Calculated properties

Task: estimate the r2SCAN+rVV10 result for Hf2ZrS6 [C2/m] (at 300 K).
Answer: lattice thermal conductivity within one 100 nm grain (a) 2.7 W/(m K), lattice thermal conductivity within one 100 nm grain (b) 6.7 W/(m K) and lattice thermal conductivity within one 100 nm grain (c) 2.3 W/(m K)

Task: estimate the r²SCAN result for Rb$_{2}$Ti(IO$_{3}$)$_{6}$ [R-3, No. 148] (300 K).
Answer: lattice thermal conductivity (a) 1.1 W/(m K), lattice thermal conductivity (b) 1.1 W/(m K) and lattice thermal conductivity (c) 1.2 W/(m K)

Task: estimate the PBEsol+DMFT at 600 K with J = 0.3 eV and a fixed double counting, paramagnetic result for NiPd$_{2}$Cu [Fm-3m, No. 225] (j: 0.3, double counting: fixed, bands: pbesol, kelvin: 600).
Answer: paramagnet's gap by DMFT 0.0 eV, paramagnet's largest lasting local moment along one axis by DMFT 0.83 μB and largest instantaneous local moment along one axis by DMFT 1.05 μB

Q: What does r²SCAN give for the (F$_{O}$ + H$_{i}$) complex in hafnium zirconate [Pc, No. 7] (long-range-ordered alloy)?
A: The metastable transition level above valence band (+2/+1) is 4.23 eV, the metastable transition level above valence band (+1/0) is 1.76 eV, the metastable transition level above valence band (0/-1) is 4.33 eV and the metastable transition level above valence band (-1/-2) is 4.18 eV.

Q: What does r2SCAN + spin-orbit coupling give for chalcopyrite ZnGeP2 [I-42d]?
A: The undoped Seebeck coefficient (900 K) is 17 μV/K.

Q: What does r²SCAN give for a dilute Si solute in La2BiO2 [I4/mmm] (remark: it replaces Bi)?
A: The heat of solution at saturation is 0.81 eV and the change of volume is -1.9 Å³ per solute atom.

Q: What does r²SCAN give for SrMg$_{2}$AuSi [I4mm, No. 107]?
A: The volume is 22.9 Å³/atom.

Task: estimate the r2SCAN+rVV10 result for Ba$_{4}$RhCuZn$_{2}$ [P-6m2, No. 187].
Answer: unscreened plasma energy of free electrons 2.30 eV, plasmonic quality −ε1/ε2 at 633 nm 0.45, sunlight absorbed by an opaque piece 43 %, daylight through a 10 nm film 40 % and width of hyperbolic range 0.00 eV

Task: estimate the r2SCAN+U result for KNa$_{2}$BaFeTi$_{3}$Si$_{4}$O$_{18}$ [P1, No. 1].
Answer: quadrupole coupling size (Ba) 32.0 MHz, highest NQR line (Ba) 16.9 MHz, field gradient Vzz (Fe) 6.33 ×10²¹ V/m² and field gradient's asymmetry (Fe) 0.53

Q: What does r2SCAN+rVV10 give for NaLa6OsI12 [R-3, no. 148] (300 K)?
A: The lattice thermal conductivity within one 100 nm grain (a) is 0.42 W/(m K), the lattice thermal conductivity within one 100 nm grain (b) is 0.42 W/(m K) and the lattice thermal conductivity within one 100 nm grain (c) is 0.40 W/(m K).

Q: What does r2SCAN+rVV10 give for barium monotelluride [P6$_{3}$/mmc, No. 194]?
A: The hole mass (in the ab plane) is 1.6 m_e and the hole mass (along c) is 0.16 m_e.

Task: estimate the r2SCAN+rVV10 result for rhombohedral KDyS$_{2}$ (0001) with a cubic LaSn$_{3}$ (111) overlayer (remark: this method failed a lab check: work of separation).
Answer: work of separation 0.226 J/m²

Task: estimate the HSE12 result for Ni$_{2}$MnFe [Pmm2, No. 25] (remark: doubtful: it includes the strain energy of another functional's geometry).
Answer: energy relative to the Pmmm order 56.74 meV/atom

Q: What does r²SCAN give for NiPdPtCu [P4mm, No. 99]?
A: The interband ε2 (0.5 eV) is 92, the interband ε2 (0.75 eV) is 67, the interband ε2 (1 eV) is 44, the interband ε2 (1.25 eV) is 34, the interband ε2 (1.5 eV) is 29 and the interband ε2 (2 eV) is 18.

When V (Im-3m) is measured, the work function is 4.3 eV.
Q: What does v2-sregTM give for the (001) surface of V [Fd-3m] (8.0 Å film)?
A: The work function is 3.70 eV.

Q: What does r2SCAN+U give for thulium orthoferrite [Pnma, No. 62]?
A: The electron density of states mass is 3.4 m_e, the effective density of conduction states at 300 K is 1.6e+20 per cm³, the distance to the next conduction band of its spin is 0.00 eV, the hole mass is 3.3 m_e, the hole density of states mass is 5.4 m_e and the effective density of valence states at 300 K is 3.1e+20 per cm³.